Computed values

## tetragonal RaAc₂PtO₅ (P4/mbm, No. 127)
HSE06 hybrid DFT results
calculated least direct gap: 4.05 eV
calculated band gap with spin-orbit coupling: 3.52 eV
calculated least direct gap with spin-orbit coupling: 3.75 eV

## monoclinic aluminum oxide hydroxide (AlO(OH)) (C2/m, No. 12)
DFT (PBEsol) results
calculated least direct gap: 4.88 eV

## cubic ordered BaZr₀.₅Ti₀.₅O₃ (Fm-3m, No. 225)
GW (G0W0@r2SCAN) results
calculated least direct gap: 4.16 eV
quasiparticle weight at valence top: 0.75
quasiparticle weight at conduction bottom: 0.77
calculated band gap with spin-orbit coupling: 4.14 eV
calculated least direct gap with spin-orbit coupling: 4.14 eV
expt.: BaZr0.5Ti0.5O3 (alloy, Pm-3m): band gap = 3.3 eV (diffuse reflectance)

## trigonal Cu₂ScGaO₄ (P-3m1, No. 164)
HSE06 hybrid DFT results
calculated least direct gap: 3.65 eV
calculated band gap with spin-orbit coupling: 2.51 eV

## tetragonal SrCu₂O₂ (I4₁/amd, No. 141)
r2SCANh results
calculated least direct gap: 2.91 eV
expt.: band gap = 3.3 eV (298 K)

## monoclinic RaIr₄S₈ (C2/m, No. 12)
HSE06 hybrid DFT results
calculated least direct gap: 1.63 eV
calculated band gap with spin-orbit coupling: 1.44 eV
calculated least direct gap with spin-orbit coupling: 1.55 eV

## tetragonal LiCaUF₈ (I-4, No. 82)
HSE06 hybrid DFT results
calculated least direct gap: 3.48 eV

## orthorhombic Y₃OsO₇ (C222₁, No. 20)
HSE06 hybrid DFT results
calculated least direct gap: 2.42 eV

## BaAgCrSe3 (P21/m)
r2SCAN meta-GGA results
calculated least direct gap: 0.70 eV

## Na3Y2ScO6 (C2/m)
HSE06 hybrid DFT results
calculated least direct gap: 6.14 eV
calculated band gap with spin-orbit coupling: 6.04 eV

## monoclinic potassium carbodiimide (K₂CN₂) (C2/m, No. 12)
HSE06 hybrid DFT results
calculated least direct gap: 4.74 eV

## SrSbF5 (Pbcm)
HSE06 hybrid DFT results
calculated least direct gap: 6.31 eV

## trigonal CsDyGeBr₆ (P312, No. 149)
r2SCAN+rVV10 results
remark: 4f levels left out
calculated least direct gap: 3.89 eV

## ErBiCl6 (C2)
HSE06 hybrid DFT results
remark: 4f levels left out
calculated least direct gap: 5.08 eV

## hexagonal Ba₄Ta₂O₉ (P-6, No. 174)
r2SCANh results
calculated least direct gap: 4.91 eV
calculated band gap with spin-orbit coupling: 4.86 eV
density: 6.75 g/cm³
energy above competing phases: 15 meV/atom

## orthorhombic Hg₂Co₂O₂(SO₄)₂·H₂O (Pbcm, No. 57)
HSE06 hybrid DFT results
calculated least direct gap: 3.34 eV
calculated band gap with spin-orbit coupling: 3.34 eV

## monoclinic CuC₄ONH₇Cl (C2/m, No. 12)
HSE06 hybrid DFT results
calculated least direct gap: 4.20 eV
calculated band gap with spin-orbit coupling: 4.13 eV

## monoclinic K₂PuBr₂Cl₄ (C2/m, No. 12)
HSE06 hybrid DFT results
calculated least direct gap: 2.61 eV

## orthorhombic Dy₃TaO₇ (C222₁, No. 20)
HSE06 hybrid DFT results
remark: 4f levels left out
calculated least direct gap: 5.36 eV
calculated band gap with spin-orbit coupling: 5.02 eV
calculated least direct gap with spin-orbit coupling: 5.26 eV

## trigonal RbAsP₂O₈ (P-3, No. 147)
HSE06 hybrid DFT results
calculated least direct gap: 5.62 eV
calculated band gap with spin-orbit coupling: 5.47 eV

## orthorhombic Sc₃GaTe₆ (Cmc2₁, No. 36)
HSE06 hybrid DFT results
calculated least direct gap: 1.22 eV
calculated band gap with spin-orbit coupling: 0.96 eV
calculated least direct gap with spin-orbit coupling: 1.12 eV

## calcite-type indium orthoborate (R-3c, No. 167)
HSE06 hybrid DFT results
calculated least direct gap: 5.19 eV
calculated band gap with spin-orbit coupling: 4.70 eV
expt.: band gap = 5.4 eV (powder)

## tetragonal Cu₂MoO₄ (I4₁/amd, No. 141)
r2SCAN+U results
calculated least direct gap: 1.99 eV

## monoclinic Cu₃NiBr₈ (C2/m, No. 12)
HSE06 hybrid DFT results
calculated least direct gap: 1.76 eV